Calculated properties

[r²SCAN] NbPd2 [Fmmm, orthorhombic]: lattice constant a = 4.760 Å, lattice constant b = 4.761 Å, lattice constant c = 8.421 Å, density = 10.64 g/cm³, mean distance to the nearest neighbour = 2.749 Å, mean distance from Nb to its 10 nearest neighbours = 2.766 Å
[r2SCAN+rVV10] rock-salt PbSe: lattice constant a = 6.140 Å [measured: a = 6.117 Å (NaCl type, 300 K)]
[r²SCAN] Y2Cu3InGa4 [C222, orthorhombic], Zn substituting for Ga (Zn(Ga)) (site 1 of 3), 1 of 12 replaced: lattice constant a = 5.794 Å, lattice constant b = 5.815 Å, lattice constant c = 10.62 Å, mean distance from the doped site to its 4 nearest neighbours = 2.457 Å, change in volume per atom = -0.006 %
[r²SCAN] orthorhombic IrSi, biaxial ε∥ = +1%, (001) plane: lattice constant a = 5.600 Å, lattice constant b = 3.301 Å, lattice constant c = 6.211 Å, density = 12.74 g/cm³, mean distance to the nearest neighbour = 2.410 Å, shortest distance from Ir to its first shell of neighbours = 2.410 Å [measured: IrSi (Pnma): a = 5.546 Å (powder, on the paper's own axes); unstrained IrSi (Pnma): density 13.1 g/cm³]
[HSE06+D3] SiSe2 [I4/mcm, tetragonal] (remark: doubtful: two programs disagree under rev-vdW-DF2): lattice constant a = 8.173 Å
[HSE06] Mg2AlBiO6 [R3, rhombohedral], biaxial ε∥ = +0.8%, (0001) plane: lattice constant a = 5.187 Å, lattice constant c = 13.68 Å, density = 5.949 g/cm³, mean distance to the nearest neighbour = 1.974 Å, shortest distance from Mg to its first shell of neighbours = 2.029 Å, longest distance from Mg to its first shell of neighbours = 2.170 Å
[r²SCAN] In2Al5GeSb6 [P1, triclinic], intermediate defect pair: lattice constant a = 7.623 Å, lattice constant b = 7.613 Å, lattice constant c = 15.79 Å, shortest distance between the two Ge atoms = 6.139 Å
[r²SCAN] MnP-type NiGe, uniaxially strained by -1.5% along [001]: lattice constant a = 5.340 Å, lattice constant b = 3.456 Å, lattice constant c = 5.721 Å, density = 8.263 g/cm³, mean distance to the nearest neighbour = 2.321 Å, shortest distance from Ni to its first shell of neighbours = 2.321 Å [measured: NiGe (Pnma): a = 5.381, b = 3.428, c = 5.811 Å (on the paper's own axes)]
[B3LYP] InF3 [R-3c]: lattice constant a = 5.687 Å, lattice constant c = 14.490 Å [measured: a = 5.419, c = 14.43 Å (VF3 type)]
[r²SCAN] KTiF2Cl2 [P4/mmm, tetragonal], Na substituting for K (Na(K)), 1 of 4 replaced: lattice constant a = 3.918 Å, lattice constant c = 8.172 Å, mean distance from the doped site to its 8 nearest neighbours = 3.151 Å, change in volume per atom = -0.727 %
[r²SCAN] Ca9In4N [P-1, triclinic]: lattice constant a = 5.294 Å, lattice constant b = 9.254 Å, lattice constant c = 9.254 Å
[r²SCAN] BeCdGeO4 [I-4, tetragonal], Bi substituting for Ge (Bi(Ge)), 1 of 5 replaced: lattice constant a = 4.884 Å, lattice constant c = 7.355 Å, mean distance from the doped site to its 4 nearest neighbours = 2.102 Å, change in volume per atom = 3.765 %
[PBEsol] CrIr3 [P6_3/mmc, hexagonal], uniaxially strained by +1.5% along [0001]: lattice constant a = 5.362 Å, lattice constant c = 4.331 Å, density = 19.36 g/cm³, mean distance to the nearest neighbour = 2.651 Å, shortest distance from Cr to its first shell of neighbours = 2.652 Å, longest distance from Cr to its first shell of neighbours = 2.681 Å
[r²SCAN] Cs2CdGe3S8 [P212121]: lattice constant a = 7.492 Å, lattice constant b = 13.005 Å, lattice constant c = 17.212 Å [measured: a = 7.419, b = 12.51, c = 17.084 Å (293 K, diffraction, on the paper's own axes)]
[r²SCAN] PdWP2 [P63/mmc], Se substituting for P, 1 in 16: lattice constant a = 3.414 Å, lattice constant c = 12.11 Å, mean distance from the doped site to its 6 nearest neighbours = 2.659 Å, change in volume per atom = 1.100 %
[r²SCAN] Ni2Ge [P63/mmc], Mo substituting for Ge, 8.33% Mo: lattice constant a = 3.999 Å, lattice constant c = 5.021 Å, mean distance from the doped site to its 11 nearest neighbours = 2.518 Å, change in volume per atom = 0.735 %
[RPBE] 3R-ZrCl2 (remark: it relaxed far from the starting structure): lattice constant a = 3.450 Å, lattice constant c = 24.070 Å [measured: a = 3.38 Å (3-layer polytype)]
[r²SCAN] RaTiO3 [Pm-3m]: lattice constant a = 4.050 Å, density = 8.044 g/cm³, mean distance to the nearest neighbour = 2.193 Å, mean distance from Ti to its 6 nearest neighbours = 2.025 Å
[r²SCAN] FeSeO3F [P2_1/c, monoclinic] (remark: not the ground state): lattice constant a = 5.019 Å, lattice constant b = 5.150 Å, lattice constant c = 12.42 Å [measured: a = 4.956 Å (single crystal, 293 K, single-crystal diffraction, on the paper's own axes)]
[r²SCAN] RuNiCuAl2 [I4mm], +1.2% uniaxial strain along [110]: lattice constant a = 2.978 Å, lattice constant c = 14.06 Å, density = 7.385 g/cm³, mean distance to the nearest neighbour = 2.507 Å, shortest distance from Ni to its first shell of neighbours = 2.488 Å, longest distance from Ni to its first shell of neighbours = 2.978 Å